First-principles data

r2SCAN predicts that PtIn7GeO8 in F-43m has an energy of formation of -1.53 eV per atom. r²SCAN+rVV10 gives ZnH₂Cl₂ in #131 an energy of formation of -0.85 eV per atom. r2SCAN predicts that ZnSe in #225 has an energy of formation of -0.53 eV per atom. In the lab, ZnSe (F-43m) shows a formation enthalpy of -170 kJ/mol (at room temperature, by oxide-melt solution calorimetry). r²SCAN+rVV10 gives ordered CaTe₀.₅Se₀.₅ in #166 an elastic constant (C11) of 86.6 GPa, an elastic constant (C12) of 23.8 GPa, an elastic constant (C13) of 30.6 GPa, an elastic constant (C33) of 80.1 GPa, an elastic constant (C44) of 38.9 GPa and an elastic constant (C14) of 9.3 GPa. r2SCAN predicts that Ti3O3N2 in Cmcm has an elastic constant (C44) of 79.2 GPa, an elastic constant (C55) of 131 GPa and an elastic constant (C66) of 54.0 GPa. r2SCAN predicts that YCuSi in #194 has a rms displacement at 298 K (Y, c) of 0.077 Å, a rms displacement at 298 K (Y, perpendicular to c) of 0.079 Å, a rms displacement at 298 K (Cu, c) of 0.111 Å, a rms displacement at 298 K (Cu, perpendicular to c) of 0.073 Å, a rms displacement at 298 K (Si, c) of 0.096 Å and a rms displacement at 298 K (Si, perpendicular to c) of 0.070 Å. r²SCAN with HSE06 band edges gives a missing Mn atom (VMn) in gamma-MnP₄ (crystallographic site 4a located at 0.22, 0.23, 0.22) (remark: further charges may be stable) a transition level above valence band (-1/-2) of 1.14 eV and a transition level below conduction band (-1/-2) of 0.58 eV. r²SCAN+rVV10 gives C₇H₁₇Cl₂F₃N₂O₄Pt in #2 a mean Bader basin volume (F) of 14.9 Å³. r²SCAN+rVV10 predicts that a film of orthorhombic ZrSi(010) on hexagonal Pt₂Si₃(101̄0) has a work of separation of 2.20 J/m², a shortest distance across of 2.25 Å and a contact potential of -0.432 eV. r2SCAN predicts that RbNbO(AsO₄)Cl in #129 has an elastic constant (C11) of 164 GPa, an elastic constant (C12) of 26.4 GPa, an elastic constant (C13) of 9.2 GPa, an elastic constant (C33) of 38.1 GPa, an elastic constant (C44) of 0.3 GPa and an elastic constant (C66) of 23.1 GPa. SCAN, Reuss's bound, as under hydrostatic pressure gives rhodochrosite (MnCO3) in R-3c a bulk modulus of 110 GPa. Experimentally, MnCO3 (R-3c) has a bulk modulus of 107 GPa. r2SCAN predicts that Cu₁₅Nb₂V₃Se₂₀ in #111 has an energy above hull of 0.0 meV/atom, a cohesive energy of 3.98 eV/atom and a density of 5.39 g/cm³. rVV10 predicts that a 2D slab of CdSn₂S₃ in #44 (number of layers: 2) has a cleavage energy of 0.53 J/m². r²SCAN+rVV10 with HSE06 band edges predicts that a native Te interstitial (Teᵢ) in sulvanite-type Cu₃VTe₄ (remark: further charges may be stable) has an emission width at 300 K (hole capture at charge -1) of 0.17 eV. PBEsol gives Fe2Ni5 in C2/m a density of states within about 0.2 eV of the Fermi level of 1.049 states/eV per atom, a spin polarisation near the Fermi level of -67.08 % and a largest spin moment on one atom of 2.573 μB. HSE06 gives HfTaN in #129 a theoretical band gap of 0.00 eV.